{"compound": "α-sodium ferrite", "space_group": "R-3m", "observed": "saturation moment per atom 1.25 μB (in a saturating field, pulsed-field magnetization to 25 T); NaFeO2 (β, Pna21): ordered moment 4.2 μB (for Fe, 290 K)", "method": "r²SCAN+U", "maximum on-site magnetic moment [Bohr magnetons]": 4.03, "saturation magnetization [T]": 0.00, "energy gain of the FM state over the most stable alternative spin configuration [meV per magnetic atom]": -1}